Computed values

Compound & Symmetry & Case & Functional & Remark & Result & experiment \\
\hline
Pd3S4 & R-3m & - & r2SCAN+rVV10 & - & rigidity modulus 31 GPa; tensile modulus 81 GPa & - \\
KYbS$_{2}$ & R-3m & at 300 K & r2SCAN & - & a-axis phonon thermal conductivity κ$_{ph}$ 8.4 W/m·K; lattice thermal conductivity along the b axis 8.4 W/m·K; lattice thermal conductivity κ$_{l}$ in the c direction 3.1 W/m·K & - \\
Ba$_{2}$TiSe$_{4}$ & - & (100) slab, about 7 Å thick (on the ordered crystal's own axes), with S for the outermost Se & PBEsol+DMFT & - & max. long-lived d moment (PM state) 0.028 μB; largest instantaneous d-shell magnetic moment 1.485 μB & - \\
HfRhNiCu & Pmmm & - & GAM & - & density of states within about 0.2 eV of the Fermi energy 0.328 states/eV per atom; average Fermi velocity 2.820 10⁵ m/s & - \\
Ba3Mg7Al2 & R-3m & - & r2SCAN & - & mean imaginary dielectric constant ε₂ due to interband transitions at wavelengths of 800 to 2500 nm 44 & - \\
La$_{3}$SnO$_{3}$ (001) surface & C2/m & Sn termination above La & r2SCAN & - & E$_{vac}$ − E$_{F}$ 4.20 eV & - \\
ordered Cd$_{0.5}$Zn$_{0.5}$Se$_{0.5}$S$_{0.5}$ & P3m1 & hole transport & r2SCAN + spin-orbit coupling & The undoped crystal's own electrons and holes change the coefficient by 10 μV/K or more up to 10¹⁸ per cm³ at 900 K, and the second set's often at heavier doping and lower temperature too. Those values hang on the gap, and on giving electrons and holes the same relaxation time. r2SCAN usually makes a gap too narrow. HSE06 gives these bands a gap of 1.53 eV & thermopower S with 1e+18 carriers/cm³ at 300 K 443 μV/K; thermopower S with 1e+19 carriers/cm³ at 300 K 253 μV/K; thermopower S with 1e+20 carriers/cm³ at 300 K 111 μV/K; thermopower S with 1e+21 carriers/cm³ at 300 K 49 μV/K & - \\
R-phase NiTi & P-3 & - & r2SCAN & - & lattice parameter a 7.212 Å; c lattice constant 5.329 Å; mass density 6.634 g/cm3; average nearest-neighbor distance 2.464 Å; minimum first-shell coordination distance d$_{min}$ of Ni 2.387 Å; maximum first-shell bond length around nickel 3.040 Å & a = 7.341, c = 5.27 Å (diffraction); NiTi (austenite, Pm-3m): density = 6.45 g/cm³ \\
LaCrIrO$_{6}$ & P-31c & at 300 K & r2SCAN+U & - & frequency below which phonons contribute 50% of κ$_{L}$ 61 cm-1; frequency below which phonons contribute 90% of κ$_{L}$ 217 cm-1 & - \\
Zr6SnSb2 & P-62m & - & r2SCAN & metallic, and in good metals electrons carry most of the heat & Pugh's ratio B/G 2.23; longitudinal wave velocity 5.03 km/s; transverse wave speed c$_{T}$ 2.66 km/s; Debye velocity 2.98 km/s; Θ$_{D}$ 312 K; minimum lattice thermal conductivity κ$_{min}$ 0.71 W/m·K & - \\
PtSn3S8 & R-3m & at 300 K & r2SCAN+rVV10 & - & median speed of the phonons responsible for heat conduction along the easiest heat-flow direction 2.7 km/s; median lifetime of phonons carrying heat along the best-conducting direction 25 ps & - \\
Ta2Ni & Fmmm & - & vdW-DF3-opt1 & - & volume 15.2 A^3/atom & Ta2Ni (I4/mcm): volume = 15.55 Å³/atom (diffraction) \\
Sr$_{2}$Mn$_{3}$(HPO$_{4}$)$_{2}$(PO$_{4}$)$_{2}$ & P2$_{1}$/c & - & r2SCAN+U shifted to the HSE06 gap & - & n$_{∞}$ 1.65; high-frequency relative permittivity 2.74; 589 nm refractive index 1.67; optical anisotropy Δn in the long-wavelength limit 0.022; optical birefringence at 589 nm 0.023; Abbe number (ν$_{d}$) 69 & - \\
Cs$_{2}$NbV$_{3}$F$_{12}$ & R-3m & - & HSE06 & - & largest unsigned sphere-projected magnetic moment among vanadium sites 2.15 μB; largest unsigned sphere-projected magnetic moment among niobium sites 0.76 μB & - \\
ZnMn$_{2}$Te$_{4}$ & Fd-3m & - & r2SCAN+rVV10 & - & plasma energy 2.38 eV; rms band velocity at the Fermi level 3.95 ×10⁵ m/s; λ × ρ$_{0}$ 36.0 ×10⁻¹⁶ Ω m²; current spin polarization 100 % & - \\
LaAu$_{4}$Zn$_{3}$ & P4/mmm & - & r2SCAN+D3(BJ)-ATM+SOC & doubtful: it includes the strain energy of another functional's geometry & enthalpy of formation -0.41 eV atom⁻¹ & - \\
CuFe$_{3}$PtNi & Pm & - & vdW-DF2 & - & computed bandgap 0.00 eV & - \\
Mg2AlTi3S8 & R-3m & - & r2SCAN & - & minimum Mg–S interatomic distance 2.42 Å; minimum Al–S interatomic distance 2.44 Å; minimum Ti–S interatomic distance 2.49 Å & - \\
amorphous Al$_{0.4}$O$_{0.6}$ & - & gold in an interstitial position (Au$_{i}$), mean over sites & HSE06 & this method failed its lab check; a learned potential made the glass & effective electron–electron correlation energy U (charge state +2) -0.10 eV; effective electron–electron correlation energy U (charge state +1) 2.76 eV; effective electron–electron correlation energy U (charge state 0) -0.47 eV & - \\
Ba$_{3}$Sb$_{2}$O$_{8}$ & R-3m & - & DSH+SOC & - & computed smallest valence-to-conduction band gap at the same k-point 6.362 eV & - \\
Na$_{2}$Ti$_{6}$O$_{13}$ & C2/m & - & r2SCAN+rVV10 & - & enthalpy of formation -3.20 eV atom⁻¹ & formation enthalpy = -6320 kJ/mol (powder, 298.15 K, hydrofluoric acid solution calorimetry) \\
2H-CuAlO$_{2}$ & P6$_{3}$/mmc & substitutional nitrogen on the oxygen site (N$_{O}$), in the growth that favours it most & r2SCAN with HSE06 band edges & further charges may be stable & formation energy (charge 0, Fermi level at VBM) 4.15 eV; formation energy (charge -1, Fermi level at VBM) 4.99 eV & - \\
ScPtGa & P63/mmc & - & PBEsol & - & lowest optical-branch frequency at the BZ center (negative for an imaginary mode) 56.60 cm-1 & - \\
Bi$_{2}$(SO$_{4}$)$_{3}$ & C2/c & - & r2SCAN & - & ε$_{s}$ 19.4 & - \\
Ba$_{6}$RhAgAu & P-31c & - & r2SCAN & - & EFG V$_{zz}$ (Ag) -0.14 ×10²¹ V/m²; asymmetry parameter of the electric field gradient at Ag 0.00 & - \\
Na$_{6}$PdCl$_{8}$ & Fm-3m & - & r2SCAN & - & EFG V$_{zz}$ (Na) 0.26 ×10²¹ V/m²; asymmetry parameter of the electric field gradient at Na 0.53; size of the Na NMR quadrupolar coupling C$_{Q}$ 0.649 MHz; highest zero-field quadrupole resonance frequency of the Na nuclei 0.340 MHz; EFG V$_{zz}$ (Pd) 0.00 ×10²¹ V/m² & - \\
SmRu$_{2}$CP & Cmcm & - & HSE06 & 4f levels left out & computed bandgap 0.00 eV & - \\
CaLaTeSe & P4mm & 2 + 2 superlattice & PET-OMAD-S (machine-learned potential) & - & polycrystalline shear modulus in the Voigt-Reuss-Hill approximation 24.27 GPa; E$_{VRH}$ 63.08 GPa; Poisson's ratio (Hill) 0.299; v$_{L}$ (polycrystal) 3.932 km/s; aggregate shear-wave velocity V$_{S}$ 2.104 km/s; Debye temperature from elastic constants 227.2 K & - \\
Bi$_{4}$As$_{2}$S$_{3}$ & P-3m1 & hole transport & r2SCAN + spin-orbit coupling & The undoped crystal's own electrons and holes change the coefficient by 10 μV/K or more up to 10¹⁹ per cm³ at 300 K, up to 10²⁰ at 600 K and up to 10²⁰ at 900 K, and the second set's often at heavier doping and lower temperature too. Those values hang on the gap, and on giving electrons and holes the same relaxation time. r2SCAN usually makes a gap too narrow. HSE06 gives these bands a gap of 0.10 eV & thermopower S with 1e+21 carriers/cm³ at 900 K 150 μV/K & - \\
C$_{2}$H$_{18}$CdN$_{2}$O$_{12}$S$_{2}$ & P-1 & -0.8% biaxial strain in the (001) plane & r2SCAN & - & computed bandgap 5.51 eV & - \\
Fe$_{2}$Pd$_{5}$ & C2/c & -1.6% uniaxial strain along [010] & EAM (force field) & - & strain-induced change in total energy 1.815 meV per atom; uniaxial stress (tension positive) -2.605 GPa & - \\
BaPtRuO$_{6}$ & P312 & - & r2SCAN & - & absolute local spin moment on Ru including SOC 1.17 μB; total spin magnetization with SOC 2.02 μB per formula unit & - \\